Simulation summary

Task: estimate the r2SCAN meta-GGA result for orthorhombic Hf4AlGeB2 (Amm2).
Answer: lattice constant a 14.13 Å, lattice constant b 3.381 Å, lattice constant c 5.853 Å, density 9.921 g/cm³, mean distance to the nearest neighbour 2.499 Å and mean distance from Al to its 6 nearest neighbours 3.062 Å

Q: What does DFT-LDA give for hexagonal Pb5(PO4)3Cl (lead chloride phosphate) (P63/m)?
A: The lattice constant a is 9.838 Å and the lattice constant c is 7.188 Å.
Experimentally, Pb5(PO4)3Cl (P63/m) has a = 9.97, c = 7.33 Å (pyromorphite).

Task: estimate the HSE06 hybrid DFT result for monoclinic KAgHgS2 (C2/m) (+1.5% biaxial strain in the (010) plane).
Answer: lattice constant a 16.07 Å, lattice constant b 4.154 Å, lattice constant c 9.014 Å, density 4.765 g/cm³, mean distance to the nearest neighbour 2.622 Å and shortest distance from Hg to its first shell of neighbours 2.432 Å

Q: What does r²SCAN0 give for tetragonal HgF (dimercury difluoride) (I4/mmm)?
A: The lattice constant a is 3.664 Å and the lattice constant c is 10.939 Å.
When HgF (I4/mmm) is measured, a = 3.673, c = 10.884 Å.

Task: estimate the DFT (PBEsol) result for rhombohedral ScInN2 (R-3m).
Answer: lattice constant a 3.235 Å, lattice constant c 31.40 Å, density 6.575 g/cm³, mean distance to the nearest neighbour 2.266 Å, shortest distance from Sc to its first shell of neighbours 2.233 Å and longest distance from Sc to its first shell of neighbours 2.265 Å

Q: What does r2SCAN meta-GGA give for tetragonal PdAuSn4 (P4/mmm)?
A: The lattice constant a is 4.689 Å, the lattice constant c is 6.542 Å, the density is 8.983 g/cm³ and the mean distance to the nearest neighbour is 2.839 Å.

Q: What does DFT (PBEsol) give for Sn substituting for As in Fe2Ni9As (P4/mmm) (1 in 4)?
A: The lattice constant a is 3.519 Å, the lattice constant c is 10.56 Å, the mean distance from the doped site to its 12 nearest neighbours is 2.572 Å and the change in volume per atom is 1.067 %.

Task: estimate the r2SCAN meta-GGA result for orthorhombic Zr2Ta2SiGe (Imma).
Answer: lattice constant a 5.431 Å, lattice constant b 5.432 Å, lattice constant c 14.95 Å, density 9.712 g/cm³, mean distance to the nearest neighbour 2.750 Å and shortest distance from Zr to its first shell of neighbours 2.810 Å

Task: estimate the SCAN result for pyrope (Mg3Al2Si3O12).
Answer: lattice constant a 11.415 Å
Experiment gives Mg3Al2Si3O12 (Ia-3d) a = 11.454 Å (pyrope (garnet), 296 K, X-ray diffraction).

Q: What does DFT (PBEsol) give for an Al-on-Sn substitution (next to 1 C) in triclinic Sn3Si5C2Ge6 (P1) (1 in 6)?
A: The lattice constant a is 3.812 Å, the lattice constant b is 6.679 Å, the lattice constant c is 12.70 Å, the mean distance from the doped site to its nearest neighbour is 1.995 Å and the change in volume per atom is -1.895 %.

Task: estimate the r2SCAN meta-GGA result for orthorhombic Hg3ZnSeTe3 (Pmm2).
Answer: lattice constant a 4.492 Å, lattice constant b 8.986 Å, lattice constant c 6.374 Å, density 7.286 g/cm³ and mean distance to the nearest neighbour 2.672 Å

Task: estimate the r2SCAN meta-GGA result for Cu12Zn3Sn (P4/mmm) (at 4 GPa).
Answer: lattice constant a 3.689 Å, lattice constant c 14.30 Å, density 9.194 g/cm³, mean distance to the nearest neighbour 2.540 Å, shortest distance from Zn to its first shell of neighbours 2.527 Å and longest distance from Zn to its first shell of neighbours 2.609 Å

Task: estimate the r2SCAN meta-GGA result for tetragonal Ti3WAl2 (P4/mmm).
Answer: lattice constant a 3.235 Å, lattice constant c 9.232 Å, density 6.556 g/cm³ and mean distance to the nearest neighbour 2.742 Å

Q: What does HSE06 hybrid DFT give for RbCaSbI6 (P312)?
A: The lattice constant a is 7.964 Å, the lattice constant c is 8.158 Å, the density is 3.738 g/cm³ and the mean distance to the nearest neighbour is 3.121 Å.

Q: What does r2SCAN meta-GGA give for alpha-Bi2O3 (P21/c)?
A: The lattice constant a is 5.877 Å, the lattice constant b is 8.211 Å, the lattice constant c is 7.512 Å and the cell angle β is 112.89 degrees.
As measured, it has a = 5.849, b = 8.166, c = 7.51 Å (monoclinic alpha, P21/c setting, on the paper's own axes).

Task: estimate the r2SCAN meta-GGA result for tetragonal IrCuO4 (I41md).
Answer: lattice constant a 6.241 Å, lattice constant c 6.244 Å, density 8.733 g/cm³, mean distance to the nearest neighbour 1.884 Å and shortest distance between two atoms 1.874 Å